Computed values

r2SCAN predicts that orthorhombic lutetium tungstate (Lu2W3O12) (#60) has an average Lu Bader charge of 2.33 e, an average W Bader charge of 3.00 e and an average O Bader charge of -1.14 e.
r2SCAN predicts that tetragonal MgRuGe (#129) has a volume-normalised absorption cross-section of a small spherical particle in water over 400–700 nm of 17 μm²/μm³ and a volume-normalised absorption cross-section of a small spherical particle in water over 700–1350 nm of 3.5 μm²/μm³.
r²SCAN+rVV10 predicts that monoclinic C13H13N3OS (#4) has a formation energy per atom of -0.08 eV per atom.
DD-r²SCANH predicts that monoclinic AsOF (#9) (+2% biaxial strain parallel to (100)) has a computed smallest valence-to-conduction band gap at the same k-point of 7.606 eV.
r2SCAN predicts that a crystalline Ir3Ru/a-Al2O3 gate stack (remark: a learned potential made the glass) has a work function of the separated electrode of 5.356 eV and a work of separation with slabs frozen at the interface geometry of 1.414 J m-2.
HSE06 predicts that monoclinic Cd2Zn4S2TeSe3 (#8) (uniaxial strain ∥ [001]: -1%) has a computed smallest valence-to-conduction band gap at the same k-point of 1.811 eV, an energy relative to the unstrained structure of 0.597 meV atom⁻¹ and a σ_uniaxial (tensile > 0) of -0.674 GPa.
HSE06 predicts that a scandium substitutional on zirconium neighboring a gallium substitutional on zirconium (Sc_Zr–Ga_Zr) in monoclinic zirconium oxide (#14) (remark: shallow levels aren't counted) has a lowest stable charge state of -2 e.
r²SCAN+rVV10 with HSE06 band edges predicts that P-3m1 BaMg2Sb2(0001) on I4/mmm Ba2SnO4(001) has a VBO (film relative to the substrate) of 3.09 eV and a CBO (film relative to the substrate) of -0.17 eV.
r2SCAN predicts that monoclinic Co2Ni6Rh (#12) has a mean atoms-in-molecules (AIM) basin volume for Co of 10.3 Å³, a mean atoms-in-molecules (AIM) basin volume for Ni of 10.7 Å³ and a mean atoms-in-molecules (AIM) basin volume for Rh of 14.4 Å³.
r2SCAN gives orthorhombic Sr4MgSi2N6 (#70) an αe of 1.71, a polaron binding energy for electrons of 83 meV, a conduction-band polaron mass of 0.52 mₑ, a Frohlich coupling strength for holes of 4.35, an Eb (hole polaron) of 219 meV and a mean LO phonon frequency ωLO of 47 meV.
r2SCAN gives EuMnOSe (Cmc21) a modulus of the manganese nuclear quadrupole coupling e²Qq/h of 65.5 MHz, a highest nuclear quadrupole resonance frequency of manganese of 19.3 MHz, an O-site Vzz of 2.96 ×10²¹ V/m², an electric field gradient asymmetry η at the oxygen nucleus of 0.47, a modulus of the oxygen nuclear quadrupole coupling e²Qq/h of 1.83 MHz and a highest nuclear quadrupole resonance frequency of oxygen of 0.528 MHz.
r2SCAN predicts that tetragonal Ti3NiZn2 (#99) has an rms group velocity of electrons at the Fermi energy of 2.30 10⁵ m/s, an ωp (E ∥ a) of 2.67 eV, a plasma frequency along the b axis of 2.67 eV and a plasma frequency for light polarized along c of 1.08 eV.
r²SCAN shifted to the HSE06 gap predicts that cubic Ra2ZrSnO6 (#225) has a direct absorption onset at α = 10 μm⁻¹ of 6.32 eV, an optical absorption coefficient for vertical transitions at a wavelength of 589 nm of 0.00 per μm and a limiting efficiency of a 0.5-micrometre-thick solar cell based on the direct absorption spectrum of 0.0 %.
HSE06 predicts that monoclinic lithium metazirconate has a computed band gap of 5.52 eV. In the lab, it shows a smallest direct gap of 5.5 eV (powder, UV-vis diffuse reflectance).
r2SCAN gives hexagonal BaNi4Ga6 (#187) a formation energy per atom of -0.34 eV per atom.
PBEsol predicts that trigonal MgDyAlPb2 (#156) has a mean atomic volume of 27.1 Å³/atom.
r2SCAN gives tetragonal Y3CuZn2 (#123) an elastic tensor component C11 of 106 GPa, an elastic tensor component C12 of 48.9 GPa, an elastic tensor component C13 of 49.2 GPa, an elastic tensor component C33 of 104 GPa, an elastic tensor component C44 of 41.0 GPa and an elastic tensor component C66 of 43.1 GPa.
r2SCAN predicts that Y2Ir4GeSi3 (P-4m2) has a computed band gap of 0.00 eV.
r2SCAN predicts that Ag2BiF6 (Pmn21) has a volumetric mass density of 6.55 g/cc.
GW (G₀W₀@HSE06) predicts that tetragonal ordered In0.5Ga0.5Sb (#122) has a computed band gap of 0.63 eV. As measured, In0.5Ga0.5Sb (alloy, F-43m) has a band gap of 0.43 eV.
r2SCAN predicts that tetragonal Al2SiO (#122) has an interband transition threshold of 0.82 eV, a solar energy absorption of an opaque layer of 56 %, a daylight transmission at 10 nm thickness of 24 %, a hyperbolic bandwidth of 0.00 eV and a mean imaginary dielectric constant ε₂ due to interband transitions at wavelengths of 800 to 2500 nm of 3.6.
rev-vdW-DF2 predicts that OsO4 (I-42m) (at 4 GPa) (remark: doubtful: the result may have an error that comes from the set-up or the analysis) has an effective mass of electrons of 1.55 mₑ.
r²SCAN and r²SCAN+rVV10 predicts that orthorhombic digallium tritelluride (Ga2Te3) (#44) has a low-frequency dielectric constant of 12.4.
r²SCAN+U gives orthorhombic MnVO3 (#62) a volumetric mass density of 4.20 g/cc and a formation energy ΔEcp relative to the most competing phases of 14 meV atom⁻¹.